{"compound": "Pt2MoO7", "space_group": "P21/c", "system": "(001) surface", "method": "PBEsol", "surface energy [J/m2]": 0.8}
{"compound": "La0.238Nd0.762AlO3", "space_group": "Pm-3m, no. 221", "system": "substitutionally disordered alloy", "method": "r2SCAN", "volume [Å³/atom]": 11}
{"compound": "K2VS3", "space_group": "P-1", "method": "r²SCAN+rVV10 shifted to the HSE06 gap", "refractive index at 589 nm (at 9° from a)": 2.13, "refractive index at 589 nm (nearly perpendicular to the ac plane)": 2.34, "refractive index at 589 nm (at 28° from c)": 2.68}
{"compound": "YbCu2Mo3O12", "space_group": "P21/m", "method": "r²SCAN+U", "mean interband ε2 from 800 to 2500 nm": 0.25}
{"compound": "Ba3La4O9", "space_group": "R3", "method": "r2SCAN", "formation energy [eV/atom]": -3.3}
{"compound": "strontium tellurate", "space_group": "Pbcn, no. 60", "method": "r2SCAN", "hole mass (along a) [m_e]": 1.8, "hole mass (along c) [m_e]": 4.5, "hole mass (along b) [m_e]": 21}
{"compound": "TiAg4Se4", "space_group": "I-42m, no. 121", "system": "hole transport", "method": "r²SCAN with spin–orbit coupling", "remark": "The undoped crystal's own electrons and holes change the coefficient by 10 μV/K or more up to 10¹⁸ per cm³ at 900 K, and the second set's often at heavier doping and lower temperature too. Those values hang on the gap, and on giving electrons and holes the same relaxation time. r2SCAN usually makes a gap too narrow", "Seebeck coefficient at 300 K (doping 1e+18 per cm³) [μV/K]": 603, "Seebeck coefficient at 300 K (doping 1e+19 per cm³) [μV/K]": 405, "Seebeck coefficient at 300 K (doping 1e+20 per cm³) [μV/K]": 210, "Seebeck coefficient at 300 K (doping 1e+21 per cm³) [μV/K]": 66}
{"compound": "Ga4MnZnS8", "space_group": "C2, no. 5", "method": "HSE06", "calculated least direct gap [eV]": 3.39}
{"compound": "2H-WS2", "space_group": "P63/mmc", "system": "Nb on W's site, in the growth that favours it most", "method": "r²SCAN+rVV10 with HSE06 band edges", "formation energy with Fermi level in mid gap [eV]": -0.43}
{"compound": "1T-niobium diselenide", "system": "ε_[1-100] = -1.2%, uniaxial", "method": "GFN1-xTB (tight binding)", "volume [Å³/atom]": 17, "lab value": "unstrained NbSe2 (P-6m2): volume = 21.56 Å³/atom (diffraction)"}
{"compound": "Nb2Si", "space_group": "P63/mmc, no. 194", "method": "vdW-DF3-opt2", "density of states within about 0.2 eV of the Fermi level [states/eV per atom]": 0.861}
{"compound": "Hf2ZrCo", "space_group": "Cmcm", "method": "r2SCAN", "states at the Fermi level per eV per atom of its element (Hf 5d)": 0.93, "states at the Fermi level per eV per atom of its element (Zr 4d)": 1.25, "states at the Fermi level per eV per atom of its element (Co 3d)": 0.65}
{"compound": "Hg2Sc2O", "space_group": "Fd-3m, no. 227", "method": "r²SCAN+rVV10", "frequency of ⁴⁵Sc's highest NQR line [MHz]": 13.33}
{"compound": "ZnLa5Si3", "space_group": "P-62m, no. 189", "method": "r2SCAN", "electrons per atom (filled shells, La 5d)": 2.2, "band centre from the Fermi level (filled shells, La 5d) [eV]": -1.84, "electrons per atom (filled shells, La 4f)": 0.2, "band centre from the Fermi level (filled shells, La 4f) [eV]": -1.22, "electrons per atom (filled shells, Zn 3d)": 9.9, "band centre from the Fermi level (filled shells, Zn 3d) [eV]": -7.61}
{"compound": "CeSrO2Br", "space_group": "Cmc21, no. 36", "method": "r²SCAN+U", "calculated band gap [eV]": 0.8}
{"compound": "Sn7CeO16", "space_group": "P21/c, no. 14", "system": "temperature: 300", "method": "r2SCAN", "lattice thermal conductivity in its best direction at 300 K by the Boltzmann equation in r2SCAN [W/(m K)]": 6.94, "mean lattice thermal conductivity with one isotope of each element at 300 K by the Boltzmann equation in r2SCAN [W/(m K)]": 6.35, "share of the heat-carrying phonons' scattering that is by four-phonon collisions at 300 K by the Boltzmann equation in r2SCAN [%]": 6.8, "free path beyond which half of the heat is carried at 300 K by the Boltzmann equation in r2SCAN [nm]": 13.8, "lattice thermal conductivity along a at 300 K by the Boltzmann equation in r2SCAN [W/(m K)]": 6.19, "lattice thermal conductivity along b at 300 K by the Boltzmann equation in r2SCAN [W/(m K)]": 6.23}